First-principles data

Task: estimate the SCAN+rVV10 result for Cs4KCuO2Te (P4/mmm).
Answer: V/N 35.3 Å³ per atom

Q: What does PBEsol give for In4P3As (Amm2)?
A: The V/N is 26.1 Å³ per atom.

Task: estimate the r2SCAN result for VHfAs (Pnma).
Answer: V/N 16.1 Å³ per atom

Q: What does r2SCAN give for Al8Mg3La3 (Immm)?
A: The V/N is 22.5 Å³ per atom.

Task: estimate the PBEsol+D3(BJ) result for BeCd2O3 (Imm2).
Answer: V/N 12.1 Å³ per atom

Task: estimate the r2SCAN+U+rVV10 result for Mn2AgKBr6 (C2/c).
Answer: V/N 31.7 Å³ per atom

Q: What does r2SCAN give for KInF4 (Pnma)?
A: The V/N is 16.9 Å³ per atom.

Task: estimate the r2SCAN result for Rh2Ni5Fe4 (P-1).
Answer: V/N 11.8 Å³ per atom

Task: estimate the r2SCAN result for AlGaN2 (R-3m) (pressurized to 6 GPa).
Answer: V/N 8.6 Å³ per atom

Q: What does r2SCAN+rVV10 give for Fe6BSiGe (P-6)?
A: The V/N is 10.9 Å³ per atom.

Q: What does r2SCAN+rVV10 give for C3H10Cd2N2Se2 (Cmc21)?
A: The V/N is 12.5 Å³ per atom.
As measured, it has a volume of 12.65 Å³/atom (diffraction).

Task: estimate the r2SCAN+rVV10 result for Bi4AlIn3 (I-42m).
Answer: V/N 36.2 Å³ per atom